DFT results

formula & symmetry & case & functional & remark & result & measured \\
\hline
Br$_6$CdCs$_2$Pb & Fm$\bar{3}$m, #225 & - & HSE06 & - & theoretical band gap 2.64 eV & - \\
As$_4$Cd$_4$Cs$_3$ & I4/mmm, #139 & - & r2SCAN & - & density 5.58 g/cm³; energy above competing phases 35 meV/atom; cohesive energy 2.08 eV/atom; states at Fermi level 0.38 per eV per atom & - \\
Bi$_3$Pd$_2$Sn$_4$ & R$\bar{3}$m, #166 & - & r2SCAN & - & density 9.04 g/cm³; energy above competing phases 66 meV/atom; cohesive energy 3.28 eV/atom; states at Fermi level 0.47 per eV per atom & - \\
Al$_2$GaLu & P4/mmm, #123 & - & r2SCAN & - & net magnetic moment 0.00 μB per atom & - \\
Ti2VC2N & I4mm & - & PET-OMat-S (machine-learned potential) & - & volume 9.6 Å³ per atom & - \\
Cs2ZrWN4 & I-4 & - & HSE06 & - & theoretical least direct gap 3.06 eV & - \\
LiC$_5$O$_4$N$_2$H$_3$·H$_2$O & P1, #1 & - & r2SCAN+rVV10 & - & formation energy -0.86 eV per atom & - \\
CaMgPd & Pnma, #62 & - & r2SCAN & - & width of the hyperbolic range of photon energy 0.00 eV; chroma C* 11; lightness L* 87; redness a* -1; yellowness b* 11; least plasma energy over polarisations 4.20 eV & - \\
chalcopyrite As$_2$GeMg & - & - & PET-OMAD-S (machine-learned potential) & without LO-TO splitting & highest zone-center phonon frequency 286 cm⁻¹ & - \\
AuInTe$_2$ & P4$_2$/mbc, #135 & - & r2SCAN+rVV10 & - & bulk modulus 29 GPa & - \\
C14 YOs2 & P63/mmc & - & PBE & - & density of states within about 0.4 eV of the Fermi level 0.922 states/eV per atom & - \\
rock salt InSe & Fm$\bar{3}$m, #225 & pressure: 1 GPa & PBEsol & - & volume 24.0 Å³ per atom & - \\
Ca$_2$CdMg & Fm$\bar{3}$m, #225 & - & r2SCAN & - & share of sunlight that a flat surface absorbs 33 %; plasmonic quality −ε1/ε2 at 555 nm 0.34; reflectance at 555 nm 51 %; transmittance of daylight through a film 10 nm thick 36 %; contrast of the reflectance between polarisations at 555 nm 0 points & - \\
NbS$_4$Ti & C2/m, #12 & - & r2SCAN+rVV10 & - & density 3.85 g/cm³; energy above competing phases 24 meV/atom; cohesive energy 5.35 eV/atom; states at Fermi level 0.39 per eV per atom & - \\
BeHg$_3$Te$_4$ & P$\bar{4}$3m, #215 & - & PBEsol & - & density 7.511 g/cm³; mean distance to the nearest neighbour 2.598 Å; lattice constant a 6.282 Å; mean distance from Hg to its 4 nearest neighbours 2.814 Å; mean distance from Be to its 4 nearest neighbours 2.469 Å & - \\
rock salt CTa & Fm$\bar{3}$m, #225 & (001) plane strained biaxially by +0.8% & r2SCAN & - & lowest optical phonon at the zone centre (negative if imaginary) 512.9 cm⁻¹; resistivity from phonons at 300 K (in the basal plane) 23.64 μΩ cm; resistivity from phonons at 300 K (along c) 19.12 μΩ cm; electron-phonon coupling constant λ 1.056; electrons' mean free path at 300 K 3.320 nm & unstrained CTa (Fm-3m): resistivity = 25 μΩ cm (298 K); unstrained CTa (fcc, Fm-3m): resistivity = 30 μΩ cm (pyrolytic deposit); unstrained CTa (rock salt, Fm-3m): electron–phonon coupling constant = 0.65 (powder, by McMillan's formula, specific heat and Tc with McMillan formula) \\
Bi3ScO3F6 & R-3 & - & r2SCAN & - & volume 15.7 Å³ per atom & - \\
gamma-MoC & P-6m2 & - & PET-OMAD-S (machine-learned potential) & - & elastic constant C44 208.9 GPa; Poisson's ratio (Hill average) 0.231; longitudinal speed of sound in a polycrystal 8.293 km/s; transverse speed of sound in a polycrystal 4.904 km/s; elastic Debye temperature 746.6 K & MoC (hexagonal): Poisson's ratio = 0.204; MoC (phase not stated): Debye temperature = 620 K \\
RbC$_2$H & P4/nmm, #129 & - & r2SCAN+rVV10 & - & net magnetic moment 0.00 μB per atom & - \\
cubic AsB & F$\bar{4}$3m, #216 & - & PBE & - & theoretical band gap 1.20 eV & band gap = 1.8 eV (approximate value) \\
fluorite-type Ga$_2$Pt & Fm$\bar{3}$m, #225 & compare: mixture & PBE against the same mixture & - & energy in PBE above the mixture of its competing phases -24 meV per atom & - \\
IrRu$_5$ & P$\bar{6}$m2, #187 & - & r2SCAN & - & density of states within about 0.2 eV of the Fermi level 0.799 states/eV per atom; Drude plasma energy (mean over directions) 8.263 eV; Drude plasma energy (in the basal plane) 8.361 eV; Drude plasma energy (along c) 8.063 eV; resistivity times mean free path, ρλ (mean over directions) 5.054 10⁻¹⁶ Ω m²; resistivity times mean free path, ρλ (in the basal plane) 5.080 10⁻¹⁶ Ω m² & - \\
CoF$_6$K$_2$Na & Fm$\bar{3}$m, #225 & - & r2SCAN+rVV10 & - & formation energy -2.83 eV per atom & - \\
ScCoNiSi2 & I-4m2 & - & PBEsol & - & formation energy -0.84 eV per atom & - \\
Ru2FeGa & Fm-3m & - & r2SCAN & - & net magnetic moment 0.00 μB per atom & - \\
As$_2$KRh$_2$ & I4/mmm, #139 & - & r2SCAN & - & density 6.11 g/cm³; energy above competing phases -123 meV/atom; cohesive energy 4.20 eV/atom; states at Fermi level 0.29 per eV per atom & - \\
Cd$_3$Mg & R$\bar{3}$m, #166 & - & r2SCAN & - & net magnetic moment 0.00 μB per atom & - \\
GeIn$_2$Sr$_3$ & Cmcm, #63 & - & r2SCAN+rVV10, from the optical spectrum & - & plasma energy of the free electrons 2.48 eV & - \\
Li3ZnAlS4 & P21 & - & r2SCAN & - & net magnetic moment 0.00 μB per atom & - \\
AlInSb$_2$ & P3m1, #156 & - & PBEsol & - & mean electron effective mass 0.04 electron masses & - \\
In$_2$Sn & Fm$\bar{3}$m, #225 & - & PBEsol & - & longitudinal speed of sound in a polycrystal 2.812 km/s; transverse speed of sound in a polycrystal 1.106 km/s; elastic Debye temperature 120.2 K & - \\
O$_3$SnSr & Imma, #74 & - & r2SCAN & - & formation energy -2.48 eV per atom & - \\